Computed values

crystal	symmetry	system	method	result	experimental value
monoclinic Zr2NiGe2	No. 12	-	r2SCAN with the coupling to phonons	r2SCAN electronic specific heat coefficient γ, including any spin-orbit correction 12.50 mJ/(mol K²)	-
rock-salt SnSb	No. 225	-	Eliashberg theory (on r2SCAN's linear response, with PBEsol's spin-orbit correction)	r2SCAN electronic specific heat coefficient γ, including any spin-orbit correction 3.24 mJ/(mol K²); Tc (anisotropic Eliashberg, r2SCAN, any SOC correction included) 2.6 K; electron-phonon coupling strength 0.67; isotropic Migdal–Eliashberg critical temperature 2.6 K; relative spread of the superconducting gap over the Fermi surface (r2SCAN, with any SOC correction) 34 %; intrinsic London penetration depth from r²SCAN, with any correction for spin-orbit coupling 30 nm	SnSb (alloy, R-3m): electron–phonon coupling constant 0.52 (by McMillan's formula, inverted McMillan formula); SnSb (phase not stated): superconducting temperature 2.3 K
rhombohedral V3C2	No. 166	spin-orbit: if heavy	r2SCAN with the coupling to phonons	r2SCAN electronic specific heat coefficient γ, including any spin-orbit correction 7.35 mJ/(mol K²)	-
orthorhombic Nb5Sn	No. 65	-	Eliashberg theory (on r2SCAN's linear response, with PBEsol's spin-orbit correction)	r2SCAN electronic specific heat coefficient γ, including any spin-orbit correction 21.56 mJ/(mol K²); Tc (anisotropic Eliashberg, r2SCAN, any SOC correction included) 4.8 K; electron-phonon coupling strength 0.70; isotropic Migdal–Eliashberg critical temperature 4.4 K; relative spread of the superconducting gap over the Fermi surface (r2SCAN, with any SOC correction) 46 %; intrinsic London penetration depth from r²SCAN, with any correction for spin-orbit coupling 68 nm	-